Simulation summary

When B1 RbH is calculated with DFT-PBEsol, the volume is 26.0 Å³/atom. When it is measured, the volume is 27.50 Å³/atom (diffraction).
We ran DFT-PBEsol on TiC(10-10) (space group #194) (t_film = 12.4 Å) and found that its density of states within about 0.2 eV of the Fermi level is 0.142 states/eV per atom.